Task: estimate the PET-OMat-S (machine-learned potential) result for the europium tin nitride EuSnN2 in P3m1.
Answer: mean atomic volume 18.5 Å³/atom

Q: What does DFT-HSE06 give for Ge3Si in P-4m2?
A: The computed min. direct gap is 1.255 eV.

Task: estimate the DFT-PBEsol result for the lithium nickel hydride LiNiH2 in P4/mmm.
Answer: theoretical density 4.537 g cm⁻³, average distance from each atom to its closest neighbor 1.816 Å, mean separation ⟨d⟩ between nickel and its 6 closest neighbors 1.836 Å and mean separation ⟨d⟩ between lithium and its 6 closest neighbors 1.836 Å

Q: What does r2SCAN+rVV10 give for the copper zirconium bromide Cu2ZrBr6 in R-3?
A: The CBM effective mass is 1.95 m₀.

Task: estimate the r2SCAN+rVV10 result for Rb2(OH)2·H2O in Imm2.
Answer: E_f -1.35 eV per atom

Q: What does DFT-HSE06 give for NaSbS2 in Pc?
A: The signed distance to the hull of all other phases (positive above) is 22 meV per atom.

Q: What does DFT-r2SCAN give for the hafnium titanium tantalum silicide HfTi2TaSi4 in Pmmm?
A: The longest Si bond length in the first coordination shell is 2.998 Å.

Q: What does DFT-HSE06 give for the copper bromide CuBr in Fddd?
A: The computed smallest direct gap is 2.32 eV.
When CuBr (γ, F-43m) is measured, the band gap is 3.08 eV (0 K, direct).

Q: What does DFT-r2SCAN give for the thulium sulfide Tm2S3 in P6322 (remark: 4f moments left out)?
A: The magnetic moment is 0.00 μ_B/atom.

Task: estimate the DFT-PBE result for PdPtAl intermetallic in Pnma.
Answer: magnetic moment 0.00 μ_B/atom

Task: estimate the DFT (LDA) result for ceria (CeO2) in Fm-3m (at 10 GPa).
Answer: mean atomic volume 12.3 Å³/atom
Experimentally, CeO2 (Fm-3m) at ambient pressure has a volume of 13.19 Å³/atom (295 K, diffraction).

Task: estimate the DFT-PBE result for ThCr2Si2-type Ni2BaAs2.
Answer: electronic density of states near the Fermi level (within about 0.2 eV) 0.766 states/eV per atom